DD-RSH-CAM run on orthorhombic Al2As2Ga2O9 [Pbam], gallium-on-arsenic antisite defect (GaAs) (remark: further charges may be stable) finished: (1-/0) charge transition level above the VBM = 4.51 eV, (1-/0) charge transition level below the CBM = 1.81 eV, (2-/1-) charge transition level above the VBM = 5.37 eV, (2-/1-) charge transition level below the CBM = 0.95 eV
r²SCAN+rVV10 with HSE06 band edges run on Fm-3m Pd(100) on Cmcm Gd3NbO7(010) (remark: this method failed a lab check: a barrier's change between two metals on one substrate; 4f levels left out) finished: Schottky barrier height for electrons = 2.23 eV, Schottky barrier height for holes = 2.03 eV
DFT-r2SCAN run on monoclinic AlBiO6Sr3 [P21/c], temp. 600 K finished: cubic force at classical thermal amplitudes (% of harmonic) = 23, four-phonon percentage of the total scattering rate of heat-carrying phonons = 9, coherence contribution to lattice thermal conductivity in percent = 28
HSE06+SOC run on 6R-I2Pb, CB electrons finished: Seebeck coefficient at 900 K and a carrier concentration of 1e+18 cm⁻³ = -593 uV/K, Seebeck coefficient at 900 K and a carrier concentration of 1e+19 cm⁻³ = -395 uV/K, Seebeck coefficient at 900 K and a carrier concentration of 1e+20 cm⁻³ = -204 uV/K, Seebeck coefficient at 900 K and a carrier concentration of 1e+21 cm⁻³ = -53 uV/K
r²SCAN+rVV10 run on tetragonal EuRbSb [P4/nmm] finished: effective mass of electrons in the (001) plane = 1.0 m0, me*[001] = 0.62 m0
SevenNet-l3i5 (machine-learned potential) run on chalcopyrite AgAlSe2, -1% equibiaxial strain in (001) finished: cell volume per atom = 25.2 Å^3/atom; vs observed: unstrained AgAlSe2 (I-42d): volume = 23.83 Å³/atom (diffraction)
DFT-r2SCAN run on tetragonal Mo5Si3 [I4/mcm], at 300 K finished: median phonon MFP for thermal transport = 72 nm, median group velocity of heat-carrying phonons = 3.6 km s⁻¹, median lifetime of heat-carrying phonons = 18 ps
GFN1-xTB (tight binding) run on tetragonal TaW7 [P4/mmm] finished: bulk modulus K = 322 GPa